First-principles data

Crystal, Space group, System, Functional, Remark, Result, measured
LaSnBr5, "Amm2, No. 38", -, HSE06, -, calculated Eg 3.05 eV, -
Zn3SiSe, P3m1, "sheet, 1 layer", r2SCAN+rVV10, doubtful, WF 4.65 eV, -
Li5In2Al2, P-3m1, -, r²SCAN, -, magnetic moment 0.00 μB/atom, -
rocksalt rubidium bromide, "Fm-3m, No. 225", -, PBEsol, -, volume per atom 40.0 A^3/atom, volume = 40.65 Å³/atom (diffraction)
Y2TlC, "P63/mmc, No. 194", -, r²SCAN, -, density ρ 7.12 g/cm^3; formation energy with respect to competing phases 35 meV per atom; cohesive energy 5.00 eV/atom; total density of states (TDOS) at EF 0.59 per eV per atom, -
MgMnCl6, "R-3, No. 148", -, PBE, -, maximum on-site magnetic moment 2.70 μB; magnetization 0.00 T; energy by which FM order is favored over the best competing order -2 meV per magnetic atom, -
LuScAl2, "Fm-3m, No. 225", -, r²SCAN, -, modulus of rigidity 47 GPa; E-modulus 118 GPa, -
Cs4PtCN2, "C2/m, No. 12", -, r²SCAN, -, ΔHf -0.37 eV/atom, -
Ca2N, R-3m, -, PBEsol, -, D(E) averaged from about 0.4 eV below to about 0.4 eV above EF 0.309 states/eV per atom, -
magnesium tin nitride (MgSnN2), "I-42d, No. 122", -, r²SCAN, -, density ρ 5.09 g/cm^3; formation energy with respect to competing phases 21 meV per atom; cohesive energy 4.12 eV/atom, -
"(P, O)-codoped WS2 (10^19.3 and 10^16.6 cm⁻³, respectively) grown at 1100 °C with anion share 0.55 under a hydrogen partial pressure of 10^−4 bar and post-annealed at 600 °C", -, -, r2SCAN, "hydrogen from H2 or its compound with the anion, whichever gives it the lower chemical potential", log10 p (cm^-3) 18.69; EA − EV 0.113 eV; chemical-potential supersaturation 0.0162 eV, -
NaSnP, P63mc, -, the RPA on formation and cohesion (on PBEsol's orbitals), -, cohesive energy in the random-phase approximation 2.89 eV/atom, -
C36 TaZn2, P63/mmc, -, r²SCAN, -, ΔHf -0.16 eV/atom, -
YRh3B2, "P6/mmm, No. 191", -, r2SCAN+rVV10, -, "maximum plasma frequency 7.54 eV; ωp,max/ωp,mid 2.6", -
AgCo8S8, Fm-3m, -, PBEsol, -, magnetic moment 0.00 μB/atom, -
Os2Pt, R-3m, -, r²SCAN, -, volume per atom 14.4 A^3/atom, -
SmTm, "Fd-3m, No. 227", -, "PBEsol, Reuss's bound at 300 K", -, Reuss-averaged bulk modulus at 300 K (PBEsol) 41 GPa, -
AlIn3N4, P-43m, -, vdW-DF, doubtful, directional harmonic mean hole mass ⟨1/mh*⟩⁻¹ 1.367 m_0, -
lithium hexafluoroferrate(III) (Li3FeF6), "R3, No. 146", -, PBE+U, -, magnetic moment 0.00 μB/atom, -
gallium niobate (GaNbO4), "Cmmm, No. 65", -, GW (G0W0 from PBE), -, calculated Eg 2.77 eV, -
rocksalt thallium(I) chloride, "Fm-3m, No. 225", -, optB86b-vdW, -, density ρ 6.09 g/cm^3; formation energy with respect to competing phases 13 meV per atom, density = 6.37 g/cm³ (NaCl structure)
Y5Co2C8Cl2, Pm, -, PBE, -, ΔHf -0.63 eV/atom, -
NbCuBe, "Imma, No. 74", -, r²SCAN, -, maximum on-site magnetic moment 0.51 μB; magnetization 0.00 T; absolute value of the spin polarization at EF 0.0 %; energy by which FM order is favored over the best competing order -9 meV per magnetic atom, -
Mn2VGa, "Fm-3m, No. 225", -, r²SCAN, -, ΔHf -0.31 eV/atom, -
ThAl, Pnma, -, r²SCAN, the magnetic order is undecided, maximum on-site magnetic moment 0.14 μB; magnetization 0.10 T; absolute value of the spin polarization at EF 24 %; energy by which FM order is favored over the best competing order 4 meV per magnetic atom, -
Gd2ZnTiO6, P21/c, -, r²SCAN, the crystal is unstable, negative of the energy of reaction with solid silicon 3.23 eV per Si atom, -
Al2BAs3, I-4m2, -, PET-MAD-S 1.6 (machine-learned potential), -, direction-averaged lattice contribution to the thermal conductivity at 300 K 59.98 W/m·K; lattice thermal conductivity κ⊥ (normal to c) at 300 K 67.42 W/m·K; average κL at 300 K (isotopically pure) 60.51 W/m·K, -
Hf2NbTe2, I4/mmm, -, vdW-DF3-opt2, -, calculated Eg 0.00 eV, -
Y2NiIr (1 1 0), "Fm-3m, No. 225", no spin, r²SCAN, -, WF 3.33 eV, -
glaserite-type rubidium lutetium double phosphate, -, -, r²SCAN, -, calculated Eg 5.55 eV, -
Co2(AsO4)F, "I41/amd, No. 141", -, r2SCAN+U+rVV10, -, volume per atom 12.2 A^3/atom, -
Fe2OBr4, "C2/m, No. 12", -, r2SCAN+U+rVV10, -, maximum on-site magnetic moment 3.50 μB; magnetization 0.00 T; energy by which FM order is favored over the best competing order -202 meV per magnetic atom, -